Calculated properties

hexagonal MnNbSi [#189] was studied in revTPSS, where its maximum magnetic moment on an individual atom equals 1.82 Bohr magnetons, its saturation magnetization equals 0.00 T, its magnitude of the spin polarisation P at the Fermi energy equals 0.00 % and its magnetic energy difference ΔE = E_other − EFM (lowest-energy other order) equals -97 meV per magnetic atom.
MgNiFeSnSe4 [Pmmm] was studied in r2SCAN+rVV10, where its maximum magnetic moment on an individual atom equals 3.18 Bohr magnetons, its saturation magnetization equals 0.04 T, its magnitude of the spin polarisation P at the Fermi energy equals 53 % and its magnetic energy difference ΔE = E_other − EFM (lowest-energy other order) equals -199 meV per magnetic atom.
monoclinic Mn₈CaO₁₆ [#7] was studied in r2SCAN+U (remark: the magnetic order is undecided), where its maximum magnetic moment on an individual atom equals 3.27 Bohr magnetons, its saturation magnetization equals 0.00 T and its magnetic energy difference ΔE = E_other − EFM (lowest-energy other order) equals -1 meV per magnetic atom.
Within r2SCAN+rVV10, orthorhombic BiTi₇ [#65] is found to have a maximum magnetic moment on an individual atom of 1.16 Bohr magnetons, a saturation magnetization of 0.00 T and a magnitude of the spin polarisation P at the Fermi energy of 0.00 %.
Within r2SCAN+U, monoclinic MoHfO₄ [#7] (remark: the magnetic order is undecided) is found to have a maximum magnetic moment on an individual atom of 1.32 Bohr magnetons, a saturation magnetization of 0.37 T and a magnetic energy difference ΔE = E_other − EFM (lowest-energy other order) of 0.0 meV per magnetic atom.
orthorhombic TiNiO₃ [#44] was studied in DFT (r2SCAN), where its maximum magnetic moment on an individual atom equals 1.59 Bohr magnetons, its saturation magnetization equals 0.00 T and its magnetic energy difference ΔE = E_other − EFM (lowest-energy other order) equals -30 meV per magnetic atom. Experiment gives TiNiO3 (ilmenite, R-3) an ordered moment of 2.25 μB (for Ni). Experiment gives TiNiO3 (R-3) a saturation moment per atom of 0.446 μB (in a saturating field, 1.5 K, pulsed-field magnetisation).
tetragonal Rh₂CrV [#139] was studied in DFT (r2SCAN), where its maximum magnetic moment on an individual atom equals 2.77 Bohr magnetons, its saturation magnetization equals 0.00 T, its magnitude of the spin polarisation P at the Fermi energy equals 0.00 % and its magnetic energy difference ΔE = E_other − EFM (lowest-energy other order) equals -52 meV per magnetic atom.
Within r2SCAN+U, cubic Cr₃Ni₂TlCsO₁₂ [#198] (remark: the magnetic order is undecided) is found to have a maximum magnetic moment on an individual atom of 1.70 Bohr magnetons, a saturation magnetization of 0.00 T and a magnetic energy difference ΔE = E_other − EFM (lowest-energy other order) of -2 meV per magnetic atom.
Within DFT (r2SCAN), β-Fe₂O₃ is found to have a maximum magnetic moment on an individual atom of 3.81 Bohr magnetons, a saturation magnetization of 0.00 T and a magnetic energy difference ΔE = E_other − EFM (lowest-energy other order) of -214 meV per magnetic atom. As measured, it has an ordered moment of 4.02 μB (for Fe, 10 K, neutron powder diffraction). As measured, Fe2O3 (γ (spinel), Fd-3m) has a saturation magnetisation of 0.52 T.
orthorhombic TaCaS₃ [#62] was studied in DFT (r2SCAN), where its maximum magnetic moment on an individual atom equals 0.28 Bohr magnetons, its saturation magnetization equals 0.00 T, its magnitude of the spin polarisation P at the Fermi energy equals 0.00 % and its magnetic energy difference ΔE = E_other − EFM (lowest-energy other order) equals -6 meV per magnetic atom.
Within DFT (r2SCAN), tetragonal U₃Si [#139] (remark: the magnetic order is undecided) is found to have a maximum magnetic moment on an individual atom of 0.63 Bohr magnetons, a saturation magnetization of 0.25 T, a magnitude of the spin polarisation P at the Fermi energy of 33 % and a magnetic energy difference ΔE = E_other − EFM (lowest-energy other order) of 3 meV per magnetic atom.
Within r2SCAN+U+rVV10, trigonal Mn₂TlCl₆ [#162] is found to have a maximum magnetic moment on an individual atom of 4.42 Bohr magnetons, a saturation magnetization of 0.48 T, a magnitude of the spin polarisation P at the Fermi energy of 45 % and a magnetic energy difference ΔE = E_other − EFM (lowest-energy other order) of 31 meV per magnetic atom.
monoclinic V₂RhCaBa₂F₁₄ [#15] was studied in r2SCAN+U (remark: the magnetic order is undecided), where its maximum magnetic moment on an individual atom equals 1.51 Bohr magnetons, its saturation magnetization equals 0.21 T and its magnetic energy difference ΔE = E_other − EFM (lowest-energy other order) equals 0.0 meV per magnetic atom.
trigonal PtMn₂SrTe₆ [#164] was studied in DFT (r2SCAN), where its maximum magnetic moment on an individual atom equals 4.18 Bohr magnetons, its saturation magnetization equals 0.00 T, its magnitude of the spin polarisation P at the Fermi energy equals 0.00 % and its magnetic energy difference ΔE = E_other − EFM (lowest-energy other order) equals -10 meV per magnetic atom.
Sr2GdIrO6 [C2/m] was studied in DFT (r2SCAN), where its maximum magnetic moment on an individual atom equals 6.81 Bohr magnetons, its saturation magnetization equals 0.42 T and its magnetic energy difference ΔE = E_other − EFM (lowest-energy other order) equals -39 meV per magnetic atom.
tetragonal SnBa₄Sb [#107] was studied in DFT (r2SCAN) (remark: the magnetic order is undecided), where its maximum magnetic moment on an individual atom equals 0.09 Bohr magnetons, its saturation magnetization equals 0.03 T and its magnitude of the spin polarisation P at the Fermi energy equals 8 %.